First-principles data

formula, space group, case, functional, result, lab value
TaNi2, I4/mmm, -, DFT (PBEsol), lowest optical phonon frequency at Γ (imaginary shown as negative) 176.4 cm-1; average linear CTE at 300 K 8.116 ppm/°C; linear thermal expansivity normal to the c-axis at 300 K 7.691 ppm/°C; α_c at 300 K 8.965 ppm/°C; Grüneisen γ(300 K) 1.849; C_P(T = 300 K) 72.57 J/(mol K), -
NbAs, I41md, at 5 GPa, DFT (PBEsol), lowest optical phonon frequency at Γ (imaginary shown as negative) 154.7 cm-1; average linear CTE at 300 K 5.450 ppm/°C; Grüneisen γ(300 K) 1.435; C_P(T = 300 K) 45.52 J/(mol K); entropy at 298.15 K 51.84 J/(mol K), "NbAs (Weyl semimetal phase, I41md) at ambient pressure: heat capacity 46.08 J/(mol K) (single crystal, 300 K, thermal relaxation calorimetry)"
M'-type yttrium orthotantalate (YTaO4), -, -, DFT (PBEsol), lowest optical phonon frequency at Γ (imaginary shown as negative) 119.7 cm-1; average linear CTE at 300 K 7.639 ppm/°C; Grüneisen γ(300 K) 1.329; C_P(T = 300 K) 114.96 J/(mol K); entropy at 298.15 K 114.12 J/(mol K), "standard entropy 115.6 J/(mol K) (M' monoclinic, powder, 298 K, cryogenic heat capacity measurements); YTaO4 (C2/c): linear thermal expansion coefficient 10 10⁻⁶/K (polycrystal, 298 to 1673 K, push-rod dilatometry)"
antifluorite rubidium(I) oxide (Rb2O), -, -, DFT (PBE), lowest optical phonon frequency at Γ (imaginary shown as negative) 99.97 cm-1; average linear CTE at 300 K 45.40 ppm/°C; Grüneisen γ(300 K) 2.098; C_P(T = 300 K) 78.84 J/(mol K); entropy at 298.15 K 135.21 J/(mol K), heat capacity 74 J/(mol K) (298.15 K)